Calculated properties

## AlBr6CuHg (C2, #5)
r2SCAN+D4 results
total magnetic moment per atom: 0.00 Bohr magnetons per atom

## C4Cl6N2 (C2/m, #12)
r2SCAN+D4 results
volume: 21.9 Å3/atom

## LiPt2 (Fd-3m, #227)
PET-OMat-S (machine-learned potential) results
volume: 17.1 Å3/atom
experimental value: volume = 18.29 Å³/atom (diffraction)

## sodium thallide (Cmcm, #63)
DFT-r2SCAN results
total magnetic moment per atom: 0.00 Bohr magnetons per atom

## BiHNbTe (R3m, #160)
DFT-r2SCAN results
total magnetic moment per atom: 0.12 Bohr magnetons per atom

## Li4Rh2ZnPb (R3m), neutral Zn-on-Li antisite (site 4 of 4), 32-atom cell
DFT (LDA) results
DOS near E_F (about ±0.4 eV): 0.354 states/eV per atom

## Li3Co5O8 (C2/m)
r2SCAN+U results
ρ_calc: 5.51 g cm⁻³
E_compound − E_competing phases: 96 meV per atom

## Br7F3Nb2 (C2, #5)
r2SCAN+rVV10 results
total magnetic moment per atom: 0.00 Bohr magnetons per atom

## AgLuPo2 (P3m1, #156)
DFT-HSE06 results
calculated energy band gap: 1.06 eV

## NaNCO (R3m), at 4 GPa
GW (G0W0@PBE) results
calculated E_g^dir: 8.019 eV

## CsCaCo2O6 (Fm-3m)
DFT-r2SCAN results
total magnetic moment per atom: 0.70 Bohr magnetons per atom

## ordered Ge0.25Si0.75 (P3m1, #156)
DFT-PBEsol results
remark: without LO-TO splitting
highest optical phonon frequency at Γ: 490 cm⁻¹
experimental value: Ge0.25Si0.75 (diamond-type random alloy, Fd-3m): highest zone-centre phonon = 502 cm⁻¹ (film, 300 K, Raman scattering)

## NaPb2RbTe3 (R3m, #160)
DFT-r2SCAN results
ρ_calc: 5.81 g cm⁻³
E_compound − E_competing phases: 56 meV per atom
cohesive energy E_c: 2.79 eV per atom

## antifluorite lithium sulfide (Fm-3m, #225)
DFT-PBE results
CBM effective mass: 0.40 m0

## Ba2MnNbO6 (I4/mmm, #139)
r2SCAN+rVV10 results
ρ_calc: 6.48 g cm⁻³
E_compound − E_competing phases: -1 meV per atom
cohesive energy E_c: 6.21 eV per atom

## AlO6ScY2 (P4/mmm, #123)
DFT-PBE results
E_f: -3.11 eV per atom

## Br2Mg3Se4Si (Pnma, #62)
DFT-r2SCAN results
ρ_calc: 3.94 g cm⁻³
E_compound − E_competing phases: 9 meV per atom
cohesive energy E_c: 3.52 eV per atom

## AsCoMn (P-62m, #189)
r2SCAN+rVV10 results
ρ_calc: 8.05 g cm⁻³
E_compound − E_competing phases: 44 meV per atom
cohesive energy E_c: 4.14 eV per atom
N(E_F): 0.49 per eV per atom

## langbeinite sulfate of potash magnesia
r2SCAN, at 300 K with vibrations results
V(300 K) from r2SCAN with phonon contributions: 13.11 Å3/atom
experimental value: volume = 12.84 Å³/atom (diffraction)

## Li7N2H (P-6m2)
DFT-r2SCAN results
ρ_calc: 1.17 g cm⁻³
E_compound − E_competing phases: 59 meV per atom

## L12 ScAl3 (Pm-3m)
optB86b-vdW results
calculated energy band gap: 0.00 eV

## high-temperature hexagonal barium aluminate
DFT-r2SCAN results
total magnetic moment per atom: 0.00 Bohr magnetons per atom

## AgF6Ru (P42/mcm, #132)
r2SCAN+rVV10 results
volume: 13.4 Å3/atom

## GdO2H (R-3m)
DFT-PBE results
ρ_calc: 6.10 g cm⁻³
E_compound − E_competing phases: 98 meV per atom
cohesive energy E_c: 5.53 eV per atom

## Cu4ScSn2Zr (P-6m2, #187)
DFT-PBE results
total magnetic moment per atom: 0.00 Bohr magnetons per atom

## indium hydroxide (Cc, #9)
r2SCAN+rVV10 results
total magnetic moment per atom: 0.00 Bohr magnetons per atom

## CoF4Mn (R-3m, #166)
PBEsol, harmonic results
lowest non-acoustic phonon frequency at Γ using the PBEsol functional (negative values denote imaginary modes): 129 cm⁻¹
GGA-PBEsol frequency of the top Gamma-point phonon excluding the LO shift: 358 cm⁻¹
lowest phonon frequency at cell-doubling q-points (PBEsol, negative if imaginary): -53 cm⁻¹
PBEsol minimum phonon frequency ω_min (negative if imaginary, otherwise set to 0): -53 cm⁻¹
upper edge of the PBEsol phonon spectrum: 430 cm⁻¹

## AuRbSe (Cmcm, #63)
HSE06@PBE results
calculated energy band gap: 2.56 eV

## Mo2CuAl5 (P-4m2)
DFT-r2SCAN results
total magnetic moment per atom: 0.00 Bohr magnetons per atom

## monoclinic gallium(III) sulfide
r2SCAN+D4 results
ρ_calc: 3.65 g cm⁻³
E_compound − E_competing phases: -37 meV per atom
experimental value: density = 3.7 g/cm³ (monoclinic, 298 K)

## LaP2Th (R-3m, #166)
r2SCAN, at 300 K with vibrations results
V(300 K) from r2SCAN with phonon contributions: 26.67 Å3/atom

## NaAlGeO4 (Pnma)
DFT-r2SCAN results
ρ_calc: 4.71 g cm⁻³
E_compound − E_competing phases: 53 meV per atom
cohesive energy E_c: 5.23 eV per atom